monoclinic Mg$_5$CdS$_6$ in C2/m
functional: a hybrid's calculation of manganese's light (HSE06 ΔSCF on r2SCAN+U's structure, scaled to measurement)
Mn²⁺ photoluminescence (PL) energy: 1.858 eV

monoclinic SrMgB$_2$O$_5$ in P2$_1$/c
functional: a hybrid's calculation of manganese's light (HSE06 ΔSCF on r2SCAN+U's structure, scaled to measurement)
Mn²⁺ photoluminescence (PL) energy: 1.98 eV

cubic Mg$_4$B$_6$O$_{13}$ in I-43m
functional: a hybrid's calculation of manganese's light (HSE06 ΔSCF on r2SCAN+U's structure, scaled to measurement)
Mn²⁺ photoluminescence (PL) energy: 2.28 eV

novgorodovaite (Ca$_2$(C$_2$O$_4$)Cl$_2$·2H$_2$O)
functional: a hybrid's calculation of manganese's light (HSE06 ΔSCF on r2SCAN+U's structure, scaled to measurement)
Mn²⁺ photoluminescence (PL) energy: 2.251 eV

orthorhombic BaMg$_2$O$_3$ in Cmc2$_1$
functional: a hybrid's calculation of manganese's light (HSE06 ΔSCF on r2SCAN+U's structure, scaled to measurement)
Mn²⁺ photoluminescence (PL) energy: 2.155 eV